Calculated properties

compound & space group & system & measured & theory & remark & result \\
\hline
Nb4Ru4CN3 & P-1 & - & - & DFT-PBEsol & - & ΔE$_f$ -0.61 eV per atom \\
MgNi$_2$WO$_6$ & No. 146 & - & - & r²SCAN+U shifted to the HSE06 gap & - & refractive index n (λ → ∞) 2.17; high-frequency relative permittivity 4.69; refractive index at a wavelength of 589 nm 2.25; long-wavelength birefringence 0.018; 589 nm birefringence 0.017; Abbe number 19 \\
Cd2SnGeP4 & I-4 & - & - & DFT-r2SCAN & - & dω/dP of the highest-frequency phonon 7.5 cm-1/GPa; Grüneisen parameter of the highest-frequency mode 1.41; minimum mode Grüneisen parameter for frequencies at or above 50 cm-1 -1.3; bulk modulus (K) 69 GPa \\
RuCuGaAl & F-43m & - & - & r²SCAN+D3(BJ)-ATM & - & computed E$_g$ 0.00 eV \\
Sc4GaTeSe2 & P2/m & - & - & DFT-r2SCAN & - & CIE L* 67; a* 3; CIE 1976 b* coordinate 6; CIELAB chroma 7 \\
V$_3$Cr$_2$W$_7$ & No. 71 & (100) plane strained biaxially by +3.6%, remaining dimensions unchanged & - & DFT-PBEsol & - & frequency of the lowest Γ-point optical mode (negative values denote imaginary frequencies) 106.9 cm-1 \\
BaIr$_5$B$_3$ & No. 15 & - & - & DFT-r2SCAN & - & ΔE$_f$ -0.34 eV per atom \\
NaLa3SiS7 & P63 & - & - & DFT-r2SCAN & - & electron mass m* in the basal (ab) plane 2.1 m₀; electron effective mass along the c axis 0.67 m₀ \\
lanthanum lutetium oxide & No. 148 & - & - & DFT-r2SCAN & without LO-TO splitting & highest Γ-point phonon frequency 571 cm-1 \\
Ca4MgTe5 & R-3m & at 3 GPa & - & DFT-HSE06 & - & average volume per atom 29.2 Å³/atom \\
Tb$_5$Ag$_2$Sb & No. 140 & (102) facet & - & r²SCAN+rVV10 & - & workfunction 3.26 eV \\
Bi$_2$CoSnO$_6$ & No. 14 & - & - & r²SCAN+U & - & lattice vibrational free energy at 50 K 51 meV per atom; lattice vibrational free energy at 100 K 49 meV per atom; lattice vibrational free energy at 200 K 35 meV per atom; lattice vibrational free energy at 298 K 13 meV per atom; lattice vibrational free energy at 600 K -94 meV per atom; lattice vibrational free energy at 1000 K -292 meV per atom \\
beta-niobium hemicarbide & - & - & - & DFT-r2SCAN & - & maximum ρλ over the transport axes 22.9 ×10⁻¹⁶ Ω m² \\
ScHf$_4$C$_3$N$_2$ & No. 166 & - & - & DFT-r2SCAN & - & optical absorption per unit volume of a small spherical particle in water between 400 and 700 nm 13 μm²/μm³; optical absorption per unit volume of a small spherical particle in water between 700 and 1350 nm 13 μm²/μm³ \\
Cu$_6$AsSe$_2$ & No. 15 & - & - & DFT-r2SCAN & - & computed E$_g$ 0.00 eV \\
calcite-type scandium orthoborate & - & B-site Be (BeB), defect formation energy minimized over growth conditions & - & r²SCAN with HSE06 band edges & further charges may be stable & defect formation enthalpy with the Fermi energy at midgap 0.50 eV \\
ZnPdF$_6$ & No. 148 & - & - & DFT-r2SCAN & - & mean vibrational wavenumber of the Zn sublattice 186 cm-1; mean vibrational wavenumber of the Pd sublattice 279 cm-1; mean vibrational wavenumber of the F sublattice 324 cm-1 \\
K2CeSc2S6 & C2/m & - & - & DFT-r2SCAN & - & r2SCAN band gap without spin-orbit coupling 1.40 eV \\
BaMgO2 & P3121 & interstitial Au & - & r²SCAN, against HSE06's band edges & - & donor ionisation energy (E$_C$ − E$_D$) 1.94 eV; acceptor ionization energy 2.77 eV; trap depth of the deepest defect level, relative to the nearest band edge 1.94 eV \\
MgV$_2$S$_6$ & No. 12 & +1.5% (001) biaxial strain & - & DFT-r2SCAN & doubtful & static dielectric constant ε$_0$ 18.5 \\
W3GaC2 & P63/mmc & at 8 GPa & - & OFR2 & - & average volume per atom 12.0 Å³/atom \\
TaCu$_3$Po$_3$Se & No. 28 & - & - & DFT-HSE06 & - & computed direct band gap 1.46 eV; computed E$_g$^SOC 1.15 eV \\
Bi14MoO24 & I4/m & - & - & r²SCAN shifted to the HSE06 gap & - & refractive index n (λ → ∞) 2.91; high-frequency relative permittivity 8.49; refractive index at a wavelength of 589 nm 2.30; long-wavelength birefringence 0.021; 589 nm birefringence 0.268; threshold energy for direct absorption of 1 per micrometer 0.82 eV \\
V$_2$MoSiO$_6$ & No. 1 & - & - & r²SCAN+U & - & heat capacity per unit mass at constant volume and 298 K 0.544 J/(g K) \\
Al$_2$SnO$_4$ & No. 40 & - & - & DFT-r2SCAN & - & hole Fröhlich coupling constant 5.48; hole polaron stabilization energy 310 meV; average energy of the polar longitudinal-optic modes 52 meV \\
a-ZrSiO$_4$ & - & - & - & DFT-r2SCAN & a learned potential made the glass & static relative permittivity 10.42; optical dielectric constant 3.32 \\
orthorhombic trichromium dicarbide & - & calculated at 600 K & - & DFT-r2SCAN & - & third-order anharmonic force in classically sampled thermal configurations as a percent of the harmonic force 20; % of heat-carrying phonon scattering from 4ph processes 5; off-diagonal contribution to lattice thermal conductivity in percent 8 \\
MgCdGe & No. 216 & +1.5% [111] uniaxial strain & - & DFT (LDA) & - & strain energy per atom 0.795 meV per atom; uniaxial stress σ (positive in tension) 0.967 GPa \\
CuAu-ordered CuInS2 & P-4m2 & - & CuInS2 (I-42d): bulk modulus = 75 GPa; CuInS2 (chalcopyrite, I-42d): density = 4.75 g/cm³ & DFT-r2SCAN & - & modulus of elasticity in shear 27.1 GPa; E 72.5 GPa; Poisson's ratio σ 0.34; D$_{calc}$ 4.74 g/cm^3; bulk modulus of elasticity 74.2 GPa; universal anisotropy factor A$_U$ 1.0 \\
Cs$_3$HgI$_3$ & No. 148 & - & - & r²SCAN+rVV10 & - & energy above hull (E$_{hull}$) 141 meV per atom; cohesive energy per atom 2.47 eV per atom; D$_{calc}$ 3.89 g/cm^3; formation enthalpy with spin-orbit coupling -1.381 eV per atom \\
Ba$_2$SrY$_2$Cu$_2$PtO$_{10}$ & No. 12 & - & - & r²SCAN+U & - & average volume per atom 14.0 Å³/atom \\
Au$_4$InSb & No. 13 & - & - & DFT-r2SCAN & - & shortest Au–Au bond length 2.79 Å; Au–In nearest-neighbor distance 2.79 Å; Au–Sb nearest-neighbor distance 2.83 Å \\